Computed values

Os6Ca4O19 [I23] by r2SCAN => volume 12.8 Å³ per atom
Ni2LaSrGe4 [Amm2] by r2SCAN => volume 19.5 Å³ per atom
NiS [Fm-3m] by PBEsol => volume 12.6 Å³ per atom; vs measured: NiS (R3m): volume = 13.96 Å³/atom (diffraction)
GaAl2P2As [I-4m2], +3% uniaxial strain along [110] by r2SCAN => volume 21.4 Å³ per atom
PdSr [Pm-3m] by r2SCAN => volume 25.4 Å³ per atom
IrBaGe [P4/nmm] by r2SCAN => volume 29.5 Å³ per atom
SnSi3 [P3m1], +1.5% biaxial strain in the (0001) plane by PBEsol => volume 23.8 Å³ per atom
CrO3 [Pmc21] by r2SCAN+rVV10 => volume 13.4 Å³ per atom; vs measured: CrO3 (Ama2): volume = 14.71 Å³/atom (diffraction)
Si3Ge [Fm-3m] by vdW-DF-cx => volume 16.2 Å³ per atom
Gd2MoO6 [C2/c] by r2SCAN+U => volume 13.2 Å³ per atom
In3IrLa4 [P4/mmm] by r2SCAN => volume 28.8 Å³ per atom
Ni [P63/mmc] by r2SCAN => volume 10.6 Å³ per atom; vs measured: Ni (Fm-3m): volume = 10.94 Å³/atom (diffraction)
MnZnGe2O6 [R3] by HSE06 => volume 10.2 Å³ per atom
CrWF6 [R-3] by PBEsol (remark: doubtful) => volume 13.6 Å³ per atom
Nb2Li2Se3Te [P3m1] by PBEsol => volume 18.7 Å³ per atom
CrAl3Zn2O8 [R-3m] by r2SCAN+U => volume 9.7 Å³ per atom
InAlSbAs [R3m] by r2SCAN => volume 28.9 Å³ per atom
UCuFrTe3 [Cmcm] by r2SCAN+rVV10 => volume 35.6 Å³ per atom
CuLaOTe [P4/nmm] by vdW-DF2 => volume 22.7 Å³ per atom
rock-salt TiC, uniaxial strain ∥ [001]: +0.75% by PET-MAD-S 1.6 (machine-learned potential) => volume 10.3 Å³ per atom; vs measured: unstrained TiC (Fm-3m): volume = 10.13 Å³/atom (diffraction)
V2Ti2C3 [C2/m] by r2SCAN => volume 10.8 Å³ per atom
hexagonal SrNiO3 [P63/mmc], +3% uniaxial strain along [1-100] by HSE06 => volume 12.1 Å³ per atom
Ba2InSn3 [Fmmm] by r2SCAN => volume 35.9 Å³ per atom
MgAgAlSe3 [Cm], -1% uniaxial strain along [010] by r2SCAN => volume 25.1 Å³ per atom